Computed values

With r2SCAN meta-GGA, we obtain for Li₂SiP₂ (space group Fdd2) an atomic volume of 17 Å³ per atom.
Calculations on skutterudite CoSb₃ with revPBE+D3 yield an atomic volume of 22 Å³ per atom. When it is measured, the volume is 23.05 Å³/atom (diffraction).
Calculations on ZrFeSi (space group Pnma) (no spin) with r2SCAN meta-GGA yield an atomic volume of 15 Å³ per atom.
Calculations on Y2InGaAl3N7 (space group Cm) with r2SCAN meta-GGA yield an atomic volume of 13 Å³ per atom.
With r2SCAN meta-GGA, we obtain for CaZn₂TcN₄ (space group Pmn2₁) an atomic volume of 13 Å³ per atom.
Calculations on LaDy₃S₆ (space group P2₁/m) with r2SCAN meta-GGA yield an atomic volume of 24 Å³ per atom.
With r2SCAN meta-GGA, we obtain for MgErCu₂ (space group Fm3̄m) (remark: not the ground state) an atomic volume of 18 Å³ per atom.
With r2SCAN meta-GGA, we obtain for Rh2Zn11 (space group I-43m) an atomic volume of 14 Å³ per atom.